DFT results

GFN1-xTB (tight binding) predicts that NbSe2 [P63/mmc] has a cell volume per atom of 17.4 Å3/atom. As measured, NbSe2 (P-6m2) has a volume of 21.56 Å³/atom (diffraction).
MS-PBEl predicts that Ga2Au2Sr [P4/nmm] (P = 4 GPa) has a computed band gap of 0.00 eV.
r2SCAN+rVV10 gives La6P5Te [C2/m] a Drude plasma frequency of 2.78 eV, a Fermi velocity vF (rms) of 6.38 ×10⁵ m/s, a resistivity–mean free path product (ρλ) of 41.1 ×10⁻¹⁶ Ω m², a minimum plasma frequency of 2.68 eV, a highest plasma frequency ωp in any direction of 2.90 eV and a ρλ product along the best axis of 37.5 ×10⁻¹⁶ Ω m².
r2SCAN predicts that Hf3AlN5 [Cmcm] has a computed band gap of 0.31 eV.
r2SCAN+rVV10 predicts that fluorite-type NiSi2 (110)/monoclinic Bi2In4S9 (100) (remark: this method failed a lab check: work of separation) has a W_sep of 0.48 J m⁻².
r2SCAN+rVV10 predicts that Cs2NpI4Cl2 [C2/m] has a magnetization M of 0.00 μ_B/atom.
HSE06 predicts that the (100) Pb3O3H2I2 surface [C2/m] (I termination above Pb, from the bulk band edges) has a CBM depth below vacuum of 3.36 eV.
TM gives NbTa2Hf3N6 [P3m1] a density of electronic states g(E) within roughly 0.4 eV on either side of the Fermi level of 0.286 states/eV per atom.